Computed values

r2SCAN gives Al4Bi3Ga2P3 (P-4m2, no. 115) a volume per atom of 25.7 Å³ per atom.

r2SCAN gives CaMg2P2 (calcium magnesium phosphide) (P-3m1, no. 164) (-3.6% uniaxial deformation along [0001]) a volume per atom of 21.0 Å³ per atom.

rev-vdW-DF2 predicts that ordered Mg0.25Zn0.75Te (Amm2, no. 38) has a volume per atom of 32.2 Å³ per atom.

r2SCAN predicts that BiVH6 (R-3) (remark: doubtful) has a volume per atom of 11.3 Å³ per atom.

mBEEF gives ordered Sc0.25Ga0.25Al0.5N (Cmmm, no. 65) a volume per atom of 9.4 Å³ per atom.

r2SCAN+D3(BJ)-ATM gives YZr2N3 (yttrium zirconium nitride) (P-3m1, no. 164) a volume per atom of 12.7 Å³ per atom.

r2SCAN+rVV10 gives hexagonal close-packed Ar a volume per atom of 34.4 Å³ per atom.

PBEsol predicts that Nb2IrSi2 (niobium iridium silicide) (P4/mbm, no. 127) has a volume per atom of 14.9 Å³ per atom.

r2SCAN predicts that AsIn3P2 (Imm2, no. 44) has a volume per atom of 26.6 Å³ per atom.

r2SCAN gives AsDyORu (P4/nmm, no. 129) a volume per atom of 16.5 Å³ per atom. Measurements on it find a volume of 16.20 Å³/atom (295 K, diffraction).

r2SCAN+U+rVV10 predicts that Tl2AgCuCl6 (I4/mmm) has a volume per atom of 23.9 Å³ per atom.

HSE12 predicts that AsLa3P (C2/m, no. 12) has a volume per atom of 32.9 Å³ per atom.

PET-OMat-S (machine-learned potential) predicts that Cd2HgS2Te (Cm, no. 8) (external pressure of 2 GPa) has a volume per atom of 28.3 Å³ per atom.

HISS gives BBaO3 (P1, no. 1) (external pressure of 1.5 GPa) a volume per atom of 15.2 Å³ per atom.

r2SCAN+rVV10 gives CsRb2ZrCl8 (P2/m) a volume per atom of 29.8 Å³ per atom.

PET-MAD-S 1.6 (machine-learned potential) predicts that Sc4In3N7 (scandium indium nitride) (I4/mmm, no. 139) (+0.5% isotropic strain within the (001) plane) has a volume per atom of 11.9 Å³ per atom.

r2SCAN+rVV10 gives La2CuSe (lanthanum copper selenide) (Cmcm, no. 63) a volume per atom of 27.0 Å³ per atom.

r2SCAN predicts that Ge2HfO6 (C2/c, no. 15) has a volume per atom of 14.0 Å³ per atom.

TM gives the Hf-Ir compound HfIr3 (Pm-3m, no. 221) a volume per atom of 15.1 Å³ per atom. Experiment gives it a volume of 15.23 Å³/atom (diffraction).

AM05 predicts that MgGeN2 (P3m1) (-3% uniaxial strain along [0001]) has a volume per atom of 11.8 Å³ per atom.

PET-OMat-S (machine-learned potential) gives cubic perovskite F3MgTl a volume per atom of 14.2 Å³ per atom.

r2SCAN+rVV10 predicts that the Rb-Au-Bi compound Rb3Au3Bi2 (R-3m, no. 166) has a volume per atom of 33.0 Å³ per atom.

PBEsol predicts that V3ZnC2 (P63/mmc) has a volume per atom of 10.7 Å³ per atom.

PBEsol predicts that Fe10Ga5Si (iron gallium silicide) (Immm, no. 71) has a volume per atom of 11.7 Å³ per atom.

r2SCAN predicts that the V-Au compound V7Au (I4/mmm, no. 139) has a volume per atom of 13.6 Å³ per atom.

r2SCAN+rVV10 gives Sc2RuRh (Fm-3m) a volume per atom of 16.2 Å³ per atom.

r2SCAN gives Sc3Te (scandium telluride) (Cmcm, no. 63) a volume per atom of 23.7 Å³ per atom.

r2SCAN predicts that MgZr3 (Pmmn) has a volume per atom of 22.7 Å³ per atom.

SevenNet-0 (machine-learned potential) gives the Pt-Cd compound Pt5Cd (Cmmm, no. 65) a volume per atom of 16.5 Å³ per atom.

r2SCAN gives CaYZn3 (Cmcm) a volume per atom of 22.2 Å³ per atom.

r2SCAN predicts that Pd8CuAs2 (Cm) has a volume per atom of 15.2 Å³ per atom.

MACE-MPA-0 (machine-learned potential) predicts that MgWN2 (P63/mmc) (-1% biaxial strain in the (0001) plane) has a volume per atom of 9.9 Å³ per atom.